{"formula": "TiMo8", "sg": "I4/mmm", "xc": "r2SCAN meta-GGA", "interband part of Im ε(ω) at a photon energy of 0.5 eV": 61, "interband part of Im ε(ω) at a photon energy of 0.75 eV": 45, "interband part of Im ε(ω) at a photon energy of 1 eV": 44, "interband part of Im ε(ω) at a photon energy of 1.25 eV": 38, "interband part of Im ε(ω) at a photon energy of 1.5 eV": 34, "interband part of Im ε(ω) at a photon energy of 2 eV": 27}
{"formula": "Ti4Co2Al5Ga", "sg": "I4/mmm", "xc": "HSE06 hybrid DFT", "theoretical E_gap [eV]": 0.00}
{"formula": "Na2Ga2GeSe6", "sg": "Fdd2", "xc": "HSE06 hybrid DFT", "theoretical E_gap [eV]": 2.85}
{"formula": "Rb2HgO2 (001)/trigonal La2O3 (0001) junction", "xc": "r2SCAN+rVV10", "W_sep [J/m^2]": 0.25, "shortest nearest-neighbor distance across the interface [Å]": 3.02, "interface dipole Δ [eV]": -0.67}
{"formula": "B8O", "sg": "Cm", "xc": "r2SCAN meta-GGA", "elastic constant C11 [GPa]": 487, "elastic constant C12 [GPa]": 74.4, "elastic constant C13 [GPa]": 51.6, "elastic constant C22 [GPa]": 520, "elastic constant C23 [GPa]": 88.0, "elastic constant C33 [GPa]": 515}
{"formula": "LiCd3", "sg": "P63/mmc", "xc": "r2SCAN meta-GGA", "enthalpy of formation [eV/atom]": -0.19}
{"formula": "Ho5Ni2Bi", "sg": "I4/mcm", "xc": "r2SCAN meta-GGA", "Ho–Ni nearest-neighbor distance [Å]": 2.83, "Ho–Bi nearest-neighbor distance [Å]": 3.27}
{"formula": "YAgSeS", "sg": "P21", "case": "holes", "xc": "HSE06 + SOC", "peak relaxation-time-normalized power factor at 600 K with S at least 100 μV K⁻¹ in absolute value [×10¹⁰ W/(m K² s)]": 8.0}
{"formula": "AgHg2InS4", "sg": "I-4", "xc": "r2SCAN+rVV10", "bulk modulus B [GPa]": 63}
{"formula": "Ta2MnFe", "sg": "P4/mmm", "xc": "r2SCAN meta-GGA", "shear elastic modulus [GPa]": 101, "Young's modulus E [GPa]": 266, "transverse contraction ratio": 0.31, "mass per unit volume [g/cm3]": 13.8, "B [GPa]": 235, "A^U": 0.18}
{"formula": "CaAg2As2", "sg": "I4/mmm", "xc": "r2SCAN meta-GGA", "absorption cross section per unit volume of a small sphere in water from 400 to 700 nm [μm²/μm³]": 11, "absorption cross section per unit volume of a small sphere in water from 700 to 1350 nm [μm²/μm³]": 11}
{"formula": "Zr6BSb2", "sg": "P-62m", "xc": "r2SCAN meta-GGA", "wavelength at the reflectance minimum [nm]": 460, "dip reflectance [%]": 38}
{"formula": "Y4PdZn3", "sg": "P4/mmm", "xc": "r2SCAN meta-GGA", "Drude plasma frequency [eV]": 3.75, "Fermi velocity vF (rms) [×10⁵ m/s]": 4.02, "ρλ [×10⁻¹⁶ Ω m²]": 15.1, "ωp,min [eV]": 2.97, "max. plasma freq. [eV]": 4.08, "ρλ product along the best axis [×10⁻¹⁶ Ω m²]": 13.2}
{"formula": "YSc3O6", "sg": "R-3", "xc": "r2SCAN0", "theoretical minimum direct band gap [eV]": 7.117, "median ħω of optical transitions [eV]": 11.05}
{"formula": "V3P", "sg": "I-4", "xc": "HSE06 hybrid DFT", "density of states within about 0.4 eV of the Fermi energy [states/eV per atom]": 0.505}
{"formula": "lead(IV) fluoride (PbF4)", "sg": "I-43m", "xc": "HSE06+D3", "remark": "doubtful: two programs disagree under rev-vdW-DF2", "volume [Å³ per atom]": 14.5, "experiment": "PbF4 (I4/mmm): volume 14.48 Å³/atom (diffraction)"}